Computed values

r²SCAN run on L21 AlCo2Zr, (111) face, outermost layer a half layer of Co, subsurface Zr finished: workfunction = 3.50 eV
r2SCAN+U+rVV10 run on FeO8P2Sb (space group P21/m) finished: m*_DOS (electrons) = 22 m_0, effective density of states for electrons at T = 300 K = 2.6e+21 per cm³, CB1–CB2 separation within the CBM spin channel = 0.00 eV, valence-band hole effective mass = 1.9 m_0, hole DOS mass mdh = 5.0 m_0, effective density of states in the valence band at 300 K = 2.8e+20 per cm³
r2SCAN+U run on BaCo4InO7 (space group P1) finished: total magnetic moment per atom = 0.00 μB per atom
HSE run on NbPdRh2 (space group P4/mmm) finished: Debye temperature ΘD from the average sound velocity = 453.7 K
r2SCAN + spin-orbit coupling run on Mg2Al2S5 (space group P-3m1), holes finished: S (900 K, doping 1e+18 cm⁻³) = 739 μV/K, S (900 K, doping 1e+19 cm⁻³) = 541 μV/K, S (900 K, doping 1e+20 cm⁻³) = 343 μV/K, S (900 K, doping 1e+21 cm⁻³) = 149 μV/K
r2SCAN+rVV10 with HSE06 band edges run on LiBr(110) (Fm-3m)/As2S3(010) (P21/c) interface finished: hole barrier from LiBr into As2S3 = -0.86 eV, electron barrier from As2S3 into LiBr = 2.57 eV
HSE06+D3 run on S4Sb6Te5 (space group C2/m), freestanding sheet, 2 layers finished: energy of cleavage = 0.24 J m-2
r2SCAN+U shifted to the HSE06 gap run on NiTiMoO6 (space group P42nm) finished: refractive index n (λ → ∞) = 2.61, ion-clamped dielectric constant = 6.80, 589 nm refractive index = 2.85, long-wavelength refractive-index anisotropy = 0.057, birefringence Δn at 589 nm = 0.020, absorption threshold for vertical transitions at α = 1 μm⁻¹ = 2.83 eV
HSE06+BSE run on cubic cerium dioxide (remark: doubtful) finished: exciton binding energy (lowest direct state) = 0.425 eV, excitation energy of the lowest-lying bright excitonic state = 3.247 eV, n at 589 nm including e–h interaction = 2.723; vs measured: refractive index = 2.2 (cubic, at 5000 nm)
HSE run on strontium orthovanadate (space group R-3m) finished: calculated energy band gap = 5.29 eV; vs measured: band gap = 3.45 eV (powder, 295 K, UV-visible diffuse reflectance)
r2SCAN+rVV10 shifted to the HSE06 gap run on Cd3Cl10Rb4 (space group I4/mmm) finished: absorption threshold for vertical transitions at α = 1 μm⁻¹ = 4.35 eV, calculated absorption threshold measured from the band-gap energy = 0.77 eV, absorption threshold for vertical transitions at α = 10 μm⁻¹ = 5.63 eV, linear absorption coefficient (direct transitions, 589 nm) = 0.00 per μm, maximum theoretical PV efficiency for a 0.5-micrometer-thick absorber (direct absorption only) = 0.0 %
r2SCAN+rVV10 run on Zn4(P2S6)3 (space group C2/m), (111) surface, ending in half a plane of S over S (out of ZnS), Zn (out of ZnS), PS, half a plane of S and S finished: average surface stress (fxx + fyy)/2 (positive in tension) = 0.0 N/m
r2SCAN+rVV10 run on C13H11N3O2S (space group P-1) finished: average electron effective mass = 6.80 m_0
r²SCAN run on GePN3 (space group P21) finished: largest ωLO among the polar modes = 1342 cm^-1
PET-OMat-S (machine-learned potential) run on SSeSnSr (space group P4/mmm) finished: enthalpy of formation = -1.24 eV per atom
r2SCAN+rVV10 with HSE06 band edges run on HgCd3Te4 (space group I-42m), Te on Cd's site, site 2b at 0 0 0.5 finished: E(2+/+) - E_VBM = 0.18 eV, E_CBM - E(2+/+) = 0.97 eV, E(+/0) - E_VBM = 0.41 eV, E_CBM - E(+/0) = 0.74 eV, E(0/2−) - E_VBM = 0.97 eV, E_CBM - E(0/2−) = 0.17 eV
r²SCAN run on CLaO (space group C2/m) finished: O 2p orbital occupancy per atom = 4.7, occupied O 2p band center relative to the valence band maximum = -1.52 eV
r²SCAN run on LaO7TaY2 (space group Cmcm), at 600 K finished: lattice thermal conductivity (kL) = 2.4 W/mK, phonon thermal conductivity of the isotopically pure crystal = 2.4 W/mK, lattice thermal conductivity of a polycrystal with 100 nm grains = 2.0 W/mK, phononic thermal diffusivity = 0.84 mm²/s, volumetric heat capacity at constant volume = 2.82 MJ/(m³ K), heat-capacity-weighted phonon–phonon linewidth in per cent of frequency = 6.5
r2SCAN+U+rVV10 run on K3NiCl6 (space group P4/mnc) finished: depth of the other spin channel's band edge below the valence band maximum = 0.17 eV, conduction band edge splitting ΔEc between spin channels = 1.79 eV
HSE run on CaMgRb2Sb2 (space group P-4m2), +1% uniaxial strain along [001], other dimensions held finished: calculated energy band gap = 1.73 eV
r²SCAN run on Cu2CdSiS4 (space group Pmn21) finished: lattice thermal conductivity along the a axis at 300 K from the Boltzmann transport equation with r2SCAN = 4.25 W/mK, κ_lat,b (300 K, BTE, r2SCAN) = 3.22 W/mK, r2SCAN BTE lattice thermal conductivity along c at 300 K = 4.25 W/mK, phonon mean free path at 50% cumulative lattice thermal conductivity at 300 K (BTE, r2SCAN) = 150.7 nm, lattice contribution to the thermal conductivity at 300 K (directional average, single isotope per element, r2SCAN + BTE) = 3.94 W/mK, four-phonon scattering fraction for heat-carrying modes at 300 K from the Boltzmann transport equation with r2SCAN = 13.3 %
r²SCAN run on Ga2PdYb (space group Cmcm) (remark: without LO-TO splitting) finished: maximum zone-center phonon frequency (no LO-TO splitting) = 212 cm^-1
r2SCAN+rVV10 run on C7H5CuN6S (space group P21/c) finished: EFG Vzz (Cu) = 6.21 ×10²¹ V/m², EFG asymmetry parameter η at the Cu site = 0.37, magnitude of CQ(Cu) = 33.1 MHz, highest nuclear quadrupole resonance frequency of copper = 16.9 MHz, EFG Vzz (S) = 21.2 ×10²¹ V/m², EFG asymmetry parameter η at the S site = 0.21
r²SCAN run on FeGaCm3S7 (space group P63) finished: magnitude of the Fe spin magnetic moment with spin-orbit coupling = 3.33 μ_B, size of the spin moment μS per curium atom with spin-orbit interaction included = 6.54 μ_B